Calculated properties

Compound & Space group & Theory & Result & experimental value \\
\hline
yttrium nickel germanide Y₂NiGe₆ & Cmmm & DFT-r2SCAN & orbital-resolved DOS at EF for Y 4d (eV⁻¹ per Y atom) 0.43; orbital-resolved DOS at EF for Ni 3d (eV⁻¹ per Ni atom) 0.28; orbital-resolved DOS at EF for Ge 4s (eV⁻¹ per Ge atom) 0.028; orbital-resolved DOS at EF for Ge 4p (eV⁻¹ per Ge atom) 0.23 & - \\
cesium molybdenum chloride CsMo₃Cl₇ & P3̄1c & r²SCAN+U+rVV10 & shear modulus 7 GPa; elastic modulus (E) 19 GPa & - \\
barium nickel iron fluoride BaNiFeF₇ & Cc & r²SCAN+U & K/μ 2.07; longitudinal acoustic velocity 4.70 km/s; shear-wave speed cs 2.55 km/s; Debye sound velocity vD 2.84 km/s; ΘD 359 K; κ_min 0.98 W/(m K) & - \\
Ti₂Cu₂Zn intermetallic & I4/mmm & DFT-r2SCAN & absorptive part of the interband relative permittivity at 3 eV 12; absorptive part of the interband relative permittivity at 5 eV 7.3 & - \\
cubic PbVO₃ & Pm3̄m & r²SCAN+U & colour parameter L* 57; CIELAB a* -5; CIELAB b* (+ yellow, − blue) -3; C* 6 & - \\
Ce2O2Te & I4/mmm & DFT-HSE06 & computed minimum direct energy gap 2.70 eV & optical gap 2.1 eV (roughly, at an unstated temperature, from a diffuse-reflectance Tauc plot, on a powder) \\
silver tantalum vanadium selenide Ag₆TaVSe₈ & P4̄m2 & r²SCAN+rVV10 & in-plane (ab) electron effective mass 9.7 m₀; electron effective mass along c 1.9 m₀ & - \\
bismuth copper oxide BiCuO₂ & P2₁/m & r²SCAN+U & volumetric mass density 7.80 g/cm^3; ΔE vs. competing phases 32 meV/atom & - \\